Task: estimate the LDA+U result for LiFeO6Cl (P312).
Answer: orientationally averaged effective hole mass (harmonic average) 1.560 m_0 and maximum site-projected spin moment 1.906 μ_B

Q: What does r²SCAN+rVV10 with HSE06 band edges give for H in an interstitial position in ThNI (P4/nmm, no. 129) (optimal growth conditions for forming the defect)?
A: The formation energy for E_F in the middle of the band gap is 1.40 eV.

Q: What does r²SCAN+U shifted to the HSE06 gap give for NiP₃O₉ (Pbcm, no. 57)?
A: The theoretical optical absorption onset relative to E_g is 0.06 eV, the threshold energy for direct absorption of 10 per micrometer is 2.89 eV, the 589 nm absorption coefficient due to k-conserving transitions is 0.00 per μm and the ideal PCE at 0.5 μm absorber thickness (direct transitions only) is 9.2 %.

Task: estimate the DFT-r2SCAN result for BaSrCa₆ (P6̄m2, no. 187).
Answer: E_coh 2.01 eV atom⁻¹ and crystallographic density D_x 2.03 g/cm3

Task: estimate the DFT-r2SCAN result for La₁₂SnGe₄S₂₈ (P1, no. 1).
Answer: stiffness coefficient c24 -0.5 GPa, stiffness coefficient c25 0.1 GPa, stiffness coefficient c26 0.1 GPa, stiffness coefficient c34 -2.0 GPa, stiffness coefficient c35 0.0 GPa and stiffness coefficient c36 1.5 GPa

Q: What does DFT-HSE06 give for Zn₂MnO₃ (P3̄m1, no. 164)?
A: The theoretical band gap is 1.56 eV.

Task: estimate the DFT-r2SCAN result for Ta₆PtSn (Pm3̄, no. 200).
Answer: Fermi-level DOS projected onto Ta 5d orbitals (per eV per Ta atom) 1.36, Fermi-level DOS projected onto Pt 5d orbitals (per eV per Pt atom) 0.64, Fermi-level DOS projected onto Sn 5s orbitals (per eV per Sn atom) 0.039 and Fermi-level DOS projected onto Sn 5p orbitals (per eV per Sn atom) 0.26

Task: estimate the DFT-r2SCAN result for cubic perovskite BaFeO₃ (+2.4% biaxial strain parallel to (111)).
Answer: volume per atom 12.7 A^3/atom
In experiments on unstrained BaFeO3 (R3m), the volume is 13.08 Å³/atom (293 K, diffraction).

Q: What does r²SCAN+U give for FeRuO4 (P21/c)?
A: The mean atoms-in-molecules (AIM) charge on Fe is 1.97 e, the mean atoms-in-molecules (AIM) charge on Ru is 2.17 e and the mean atoms-in-molecules (AIM) charge on O is -1.03 e.

Task: estimate the DFT-r2SCAN result for MgLaIrGe₂ (I4̄m2, no. 119) (uniaxial strain ε = +1.2% along [001]).
Answer: unit-cell parameter a 4.187 Å, lattice parameter c 11.27 Å, crystallographic density D_x 8.413 g/cm3, mean nearest-neighbor separation 2.715 Å, distance from germanium to the closest atom in its first coordination shell 2.585 Å and maximum first-shell Ge–neighbour separation r_max 2.603 Å

Task: estimate the DFT (LDA) result for Tl₂PBi (I4̄2d, no. 122).
Answer: wavenumber of the lowest-lying optical phonon at the Brillouin zone centre (negative if imaginary) 16.31 cm-1

Q: What does DFT-r2SCAN give for Pd₄Ag₃Ga (I4/mmm, no. 139)?
A: The unscreened intraband plasma energy is 5.21 eV, the lowest of the three principal unscreened plasma energies is 4.95 eV, the −ε_1/ε_2 at 633 nm is 0.43, the solar-weighted absorptance of an optically thick sample is 34 %, the VLT (10 nm film) is 28 % and the width of the energy range where the principal components of Re ε differ in sign is 0.00 eV.

Q: What does r²SCAN+U give for LuCrF₆ (Fm3̄m, no. 225)?
A: The net magnetic moment μ is 0.00 Bohr magnetons per atom.

Task: estimate the DFT-r2SCAN result for Nb₆C₃N (R3, no. 146).
Answer: volume-specific absorption cross-section σ_abs/V of a small sphere in H₂O (400–700 nm) 12 μm²/μm³ and volume-specific absorption cross-section σ_abs/V of a small sphere in H₂O (700–1350 nm) 4.0 μm²/μm³

Q: What does r²SCAN+rVV10 give for Ba3V2S8 (R-3m)?
A: The modulus of rigidity is 19 GPa and the Young's modulus is 51 GPa.

Task: estimate the v2-sregTM result for TaCo (Pmma).
Answer: density of states N(E) averaged over approximately E_F ± 0.4 eV 1.054 states/eV per atom